Simulation summary

formula; space group; system; theory; remark; volume per atom [Å3/atom]; measured
ZrPd3; P63/mmc; -; r²SCAN; -; 16.0; -
InS (indium monosulfide); Pnnm; -3% biaxial strain in the (010) plane; PBEsol; doubtful: it relaxed to a cell whose proportions differ from the given one's by over 8%; 22.1; unstrained InS (Pnnm): volume = 23.29 Å³/atom (diffraction)
Rb3Ca2UO6; C2/m; -; r²SCAN+U; -; 17.2; -
ordered CsSrSb0.5P0.5; P4mm; -; r²SCAN+rVV10; -; 42.5; -
full-Heusler HfCo2Sn; -; -; PET-OMat-S (machine-learned potential); -; 15.2; volume = 15.03 Å³/atom (diffraction)
NbTe2Br2; P-1; -; r²SCAN+D3(BJ); -; 29.5; -
L10 NiPd; -; -; PBEsol; -; 12.6; -
CuPO3F; P-1; -; r²SCAN+U; -; 13.3; volume = 13.04 Å³/atom (120 K, diffraction)
Hg2NpO4; P-1; -; r²SCAN+rVV10; -; 16.5; -
ordered Ta0.5Nb0.5O2F; Pnma; -; r²SCAN+rVV10; -; 14.8; -
Pt2CuB; Imma; -; HSE06; -; 12.8; -
Mg2GaSbO6; R3; -; r²SCAN+rVV10; -; 10.4; -
La2RhGe2; C2/m; -; r²SCAN; -; 23.8; -
La3Co; Cmcm; -; r²SCAN; -; 30.6; -
wulfenite (PbMoO4); I41/a; -; r²SCAN+U; -; 15.0; volume = 14.90 Å³/atom (diffraction)
Ga2TeSe; Ima2; +3% biaxial strain in the (001) plane; HSE06; -; 26.9; -
ZrHSCl; R3m; -; r²SCAN+rVV10; -; 17.0; -
Ta3VAu2; P1; -; r²SCAN; -; 16.9; -
Cu2MnTe4; Imma; -; r²SCAN; -; 24.7; -
Sc3Se2S; Immm; -; r²SCAN; -; 19.5; -
ordered Mg0.6Hg0.4Te; R3m; at 2 GPa; LDA; -; 31.5; -
ordered Sn0.4Si0.3Ge0.3; Cm; -; r²SCANh; -; 26.1; -
SnNb2O6; C2/c; -; SevenNet-0 (machine-learned potential); -; 13.7; volume = 12.87 Å³/atom (diffraction)
KLaS2 (potassium lanthanum sulfide); P63/mmc; -; r²SCAN; -; 29.3; KLaS2 (R-3m): volume = 28.79 Å³/atom (300 K, diffraction)
CoRhPt4; Cmmm; -; PBEsol; -; 14.1; -
cementite-type nickel carbide; -; -; r²SCAN; -; 9.1; -
Ho2Co3Si5; C2/c; -; r²SCAN; -; 14.4; -
PbGe2Cl6; C2/m; -1% uniaxial strain along [100]; rev-vdW-DF2; -; 32.2; -
Rb2SnBr3Cl; Immm; -; r²SCAN+rVV10; -; 38.4; -
NaSrRhF6; P312; -; PBEsol; -; 15.0; -
KNaTlPO4; I-4; -; WC; -; 15.8; -
C2H6BiN9OS; P-1; -; r²SCAN+rVV10; -; 11.3; volume = 11.63 Å³/atom (173 K, diffraction)